Calculated properties

With SCAN, we obtain for ScGaAlN3 (space group I4mm) (+3% shear strain between [110] and [001]) a hole mass (harmonic mean over directions) of 0.371 m_e, an energy relative to the unstrained cell of 5.739 meV/atom and a shear stress of 6.142 GPa. With AM05, we obtain for insoluble anhydrite (CaSO₄) (biaxial ε∥ = -4.5%, (010) plane) a calculated band gap of 6.52 eV. With r2SCAN meta-GGA, we obtain for Bi4Mn2Fe2O11 (space group P1) an energy of formation of -1.48 eV per atom. Calculations on Fe2(SO4)3 (space group R-3) with r2SCAN meta-GGA yield a density of 3.02 g/cm³, an energy above competing phases of -175 meV/atom and a cohesive energy of 4.58 eV/atom. In experiments on Fe2(SO4)3 (R-3), the density is 3.097 g/cm³. With r2SCAN+U, we obtain for monoclinic Na₂FeO₃ (space group C2/m, No. 12) a calculated least direct gap of 1.20 eV. Calculations on orthorhombic MgTi₃Ni₂B₄ (space group Pmmm, No. 47) with GGA-PBE yield an energy of formation of -0.74 eV per atom. With r2SCAN+rVV10, we obtain for orthorhombic GeO₂ (space group Pna2₁, No. 33) a volume of 14.7 Å³ per atom. In experiments on GeO2 (P42/mnm), the volume is 9.26 Å³/atom (diffraction). With HSE06 hybrid DFT, we obtain for orthorhombic Gd₃GaO₆ (space group Cmc2₁, No. 36) a largest atomic moment of 6.87 μB, a magnetisation of 0.00 T and a lead of parallel spins over the best other order of -2 meV per magnetic atom. Calculations on tetragonal YRuPO (space group P4/nmm, No. 129) with phonons alone in PBEsol, at 300 K yield a mean free path of electrons at 300 K of 6.0 nm. Calculations on orthorhombic Cr₂PtAu (space group Pmmm, No. 47) with GGA-PBE yield a density of 13.62 g/cm³, an energy above competing phases of 45 meV/atom, a cohesive energy of 4.33 eV/atom and a states at Fermi level of 0.79 per eV per atom. With G0W0 with spin-orbit coupling, we obtain for NaBiP2S6 (space group Pc) a calculated band gap of 2.09 eV. With r2SCAN meta-GGA, we obtain for ZB GaAs ((001) biaxial strain, ε∥ = +2.4%, ε⊥ = 0) an energy relative to the unstrained cell of 13.15 meV/atom and a mean in-plane stress, positive in tension of 3.652 GPa. With r2SCAN meta-GGA, we obtain for tetragonal Ti₂As (space group I4/mmm, No. 139) a shear modulus of 66 GPa and a Young's modulus of 171 GPa. Calculations on hexagonal ordered Mg₀.₅Zn₀.₅O (space group P6̄m2, No. 187) (-1% [11̄00] uniaxial strain) with rigid-ion Morse (force field) yield a lowest optical phonon at the zone centre (negative if imaginary) of 219.0 cm⁻¹. With PBE+D3(BJ), we obtain for a nanosheet of orthorhombic MoReS₄ (space group Pmma, No. 51) (2 layers thick) a cleavage energy of 0.60 J/m². Calculations on ZnGaON (space group Pmc21) with HSE06 hybrid DFT yield a calculated least direct gap of 1.85 eV. Calculations on tetragonal VTcBr₆ (space group P4₂/m, No. 84) with r2SCAN+U+rVV10 yield a volume of 28.6 Å³ per atom. Calculations on CsHI2 (space group I4/mcm) with DD-r2SCANH with spin-orbit coupling yield an excess of the least direct gap over the band gap by DD-r2SCANH of 0.14 eV. Calculations on monoclinic KVMnH₇ (space group C2/m, No. 12) with GGA-PBE yield a density of 2.90 g/cm³, a cohesive energy of 2.66 eV/atom and a states at Fermi level of 0.24 per eV per atom. With rSCAN, we obtain for orthorhombic TaNbAsP (space group Imm2, No. 44) (superlattice with a 1 + 1 repeat) a calculated band gap of 0.00 eV. With DFT-LDA, we obtain for tetragonal AgSbF₂Br₂ (space group P4mm, No. 99) ((001) biaxial strain, ε∥ = +1%, ε⊥ = 0) (remark: doubtful: it relaxed to a cell whose proportions differ from the given one's by over 8%) a density of states within about 0.2 eV of the Fermi level of 0.095 states/eV per atom, an energy relative to the unstrained cell of 1.512 meV/atom and a mean in-plane stress, positive in tension of 1.247 GPa. Calculations on monoclinic PtGaI₇ (space group Cm, No. 8) with HSE06 hybrid DFT yield a calculated least direct gap of 0.70 eV. Calculations on B2 ZrRu (biaxial ε∥ = +1.5%, (001) plane) with GGA-PBEsol yield a resistivity times mean free path, ρλ (along c) of 16.25 10⁻¹⁶ Ω m², an energy relative to the unstrained cell of 8.502 meV/atom and a mean in-plane stress, positive in tension of 5.473 GPa. With r2SCAN+rVV10, we obtain for orthorhombic Pt₂TeCl₂ (space group Ibam, No. 72) (remark: without LO-TO splitting) a top optical phonon of 319 cm⁻¹.